Simulation summary

1. HfPd4Pt3 (Immm): r2SCAN imaginary dielectric function ε2 (interband only) at 0.5 eV 63, imaginary dielectric function ε2 (interband only) at 0.75 eV 56, imaginary dielectric function ε2 (interband only) at 1 eV 50, imaginary dielectric function ε2 (interband only) at 1.25 eV 44, imaginary dielectric function ε2 (interband only) at 1.5 eV 38, imaginary dielectric function ε2 (interband only) at 2 eV 31
2. Y5O4(SeO3)2Br3 (C2/m): r2SCAN electron effective mass along b 0.84 mₑ, electron effective mass me* at 3° from the (001) normal 1.8 mₑ, me* (3° from [100]) 19 mₑ
3. WTa2S5Te (Cm, #8): HSE06+D3(BJ) formation energy -1.0 eV/atom
4. C6Cl4F8N2O6 (P-1, #2): PBE0-1/3+SOC theoretical band gap 7.0 eV
5. NaNdFeWO6 (P21): r²SCAN+U mean Fe spin magnetic moment including the spin polarization it induces 4 μ_B
6. CaFe3F9 (P2_1/m, #11): r²SCAN+U formation energy -2.9 eV/atom
7. ScRu6Ga5 (Cmmm, #65), 99Ru Mössbauer resonance: r2SCAN site-averaged isomer shift δIS (rel. to Ru metal) -0.53 mm/s
8. Ti4GaSi (P4/mcc, #124): r2SCAN formation energy -0.5 eV/atom
9. La2SnSe (I41/amd), (105) surface: r²SCAN+rVV10 γ_surf 0.9 J m⁻²
10. Ba2As2O7 (P-1, #2): r2SCAN shortest As–O bond length 1.66 Å, shortest Ba–O bond length 2.64 Å
11. Co4GaGeAs2 (Pm, #6): r²SCAN+rVV10 magnetic moment per atom 0.0 μB per atom
12. Ca3Mg2Cu2P4 (P-3m1, #164), at 300 K: r2SCAN heat-carrier mean free path (median) 24 nm, median vg (heat carriers) 3.0 km/s, κ-weighted median phonon relaxation time 8.0 ps
13. SrCuGe (P-6m2): r2SCAN hyperbolic bandwidth 0.38 eV, avg. Im ε_inter for λ from 800 to 2500 nm 13
14. Ba2Pt4ZnSb3 (P-4m2, #115): r2SCAN volume-specific absorption cross-section σ_abs/V of a small sphere in H₂O (400–700 nm) 23 μm²/μm³, volume-specific absorption cross-section σ_abs/V of a small sphere in H₂O (700–1350 nm) 7.6 μm²/μm³
15. Cs2KAsCl6 (Fm-3m, #225): r²SCAN+rVV10 ⟨V_Bader⟩(Cs) 40.6 Å^3, ⟨V_Bader⟩(K) 18.7 Å^3, ⟨V_Bader⟩(As) 13.5 Å^3, ⟨V_Bader⟩(Cl) 33.7 Å^3
16. Sc2HfP (Cmcm, #63): r2SCAN avg. Im ε_inter for λ from 800 to 2500 nm 25
17. CuMg2V2O8 (P21/c): r²SCAN + spin-orbit coupling net spin magnetization 0.08 T
18. La2B8O15 (P2/c, #13): r²SCAN shifted to the HSE06 gap long-wavelength refractive index 1.76, optical permittivity ε_opt 3.11, 589 nm refractive index 1.78, Δn (long-wavelength limit) 0.009, birefringence at a wavelength of 589 nm 0.009, Abbe's number 86
19. BaLa2Te3 (Immm, #71): r²SCAN+rVV10 λ_dip (reflectance) 560 nm, reflectance at the dip minimum 9 %
20. Ti5TaCo4 (P4/mmm): r2SCAN Js 0.27 T, spin polarization P at the Fermi energy 31 %
21. PtAuZn4 (C2/m, #12): r2SCAN shortest Pt–Zn bond length 2.55 Å, shortest Au–Zn bond length 2.63 Å
22. MgZn2Se3 (Cc, #9), temperature: 300: Boltzmann equation in PET-MAD, on a structure that the potential relaxed and DFT didn't MLIP-BTE ratio of four-phonon to total scattering for heat-conducting modes at T = 300 K 14.0 %, phonon MFP at 50% of cumulative κL at 300 K from the Boltzmann transport equation with an MLIP 171.7 nm, lattice thermal conductivity along the a axis at 300 K from the Boltzmann transport equation with a machine learning interatomic potential 13.16 W m-1 K-1, b-axis lattice thermal conductivity at 300 K (machine-learned interatomic potential, phonon BTE) 11.18 W m-1 K-1, c-axis lattice thermal conductivity at 300 K from the Boltzmann transport equation with a machine-learned potential 13.80 W m-1 K-1 [experiment: MgZn2Se3 (alloy, P63mc): thermal conductivity = 2.287 W/(m K) (295 K, photopyroelectric calorimetry)]
23. AgTaS3 (Cmcm), (011) surface, ending in half a plane of S over S: r2SCAN γ_surf 0.3 J m⁻²
24. CaIrO3-type MgGeO3, -0.5% biaxial strain in the (001) plane: TASK harmonic average of the effective mass of holes over crystal directions 1.658 mₑ